Computed values

DFT (r2SCAN) predicts that Cs2TlCl5 (I4mm) (uniaxial [110] strain of +1.5%) has a calculated energy gap of 2.64 eV.
hybrid DFT (HSE06) predicts that lithium orthoniobate (I4/mmm) has a calculated energy gap of 2.68 eV.
hybrid DFT (HSE06) gives BaTi2(P2O7)2 (C2/c) a calculated energy gap of 2.97 eV.
hybrid DFT (HSE06) predicts that ordered Ga0.5Al0.5N (Pna2_1) has a calculated energy gap of 4.25 eV.
In the lab, PtGe2 (Pnnm) shows a band gap of 0 eV (metallic, no gap). r2SCAN+rVV10 predicts that platinum digermanide (Pnnm) has a calculated energy gap of 0.00 eV.
hybrid DFT (HSE06) predicts that SrMo2H8 (Cm) has a calculated energy gap of 0.00 eV.
hybrid DFT (HSE06) gives C14H11EuN2O11 (P-1) a calculated energy gap of 2.87 eV.
hybrid DFT (HSE06) gives Ni4Mo4O17(O2) (P1) a calculated energy gap of 2.19 eV.
hybrid DFT (HSE06) gives PtGa8O8 (Fm-3m) a calculated energy gap of 2.89 eV.
hybrid DFT (HSE06) predicts that SrPb2SnTe4 (R-3m) has a calculated energy gap of 1.17 eV.
Measurements on SrGa2Te4 (I4/mcm) find a band gap of 0.93 eV (powder, 295 K, diffuse reflectance). hybrid DFT (HSE06) gives SrGa2Te4 (Cccm) a calculated energy gap of 1.18 eV.
hybrid DFT (HSE06) gives LaAcI4 (P2/m) a calculated energy gap of 0.00 eV.
hybrid DFT (HSE06) predicts that Sn3Se4 (Pbam) has a calculated energy gap of 0.47 eV.
hybrid DFT (HSE06) predicts that the (11-20) surface of Mg2Pb3S4Se (R-3m) (4.0 Å film) has a calculated energy gap of 3.19 eV.
DFT (PBEsol) gives the (110) surface of Mg4In3Ga (P4/mmm) (9.1 Å film) a calculated energy gap of 0.00 eV.
r2SCAN+rVV10 gives C8H5ClN2O6 (P-1) a calculated energy gap of 2.90 eV.